For vanadium, the electron affinity is 51 kJ/mol.

For copper, the electron affinity is 119 kJ/mol.

What is the electron affinity of silicon? It is 134 kJ/mol.

The electron affinity of the ruthenium atom is 101 kJ/mol.

What is the electron affinity of krypton? It is zero or negative, since the atom doesn't bind an extra electron.

Sodium has an electron affinity of 53 kJ/mol.

The electron affinity of magnesium is not positive, as its atom forms no stable anion.

Hydrogen's electron affinity is 73 kJ/mol.

Fluorine's electron affinity is 328 kJ/mol.

Strontium's electron affinity is 5.0 kJ/mol.